{"compound": "Fe4VGe", "space_group": "C2/m", "method": "DFT (r2SCAN)", "ħω_p [eV]": 3.66, "RMS Fermi velocity [×10⁵ m/s]": 3.21, "ρ0λ product [×10⁻¹⁶ Ω m²]": 13.5, "smallest intraband plasma frequency [eV]": 2.99, "maximum plasma energy ħω_p [eV]": 4.26, "ρλ product along the best axis [×10⁻¹⁶ Ω m²]": 10.5}
{"compound": "Al4InN5", "space_group": "I-4m2", "lab value": "Al0.8In0.2N (alloy, P63mc): band gap = 4.44 eV (film, in the basal plane, 300 K, spectroscopic ellipsometry)", "method": "DFT (r2SCAN)", "calculated Eg^dir [eV]": 2.67}
{"compound": "Nb4C3As", "space_group": "P6_3/mmc", "method": "DFT (r2SCAN)", "centroid of the occupied As 4p PDOS (EF = 0) [eV]": -4.16}
{"compound": "potassium tetrafluorogallate (KGaF4)", "space_group": "Cmcm", "method": "r2SCAN shifted to the HSE06 gap", "refractive index n (λ → ∞)": 1.41, "electronic dielectric constant": 1.97, "index of refraction at 589 nm": 1.41, "long-wavelength birefringence": 0.008, "optical birefringence at 589 nm": 0.008, "Abbe coefficient": 100}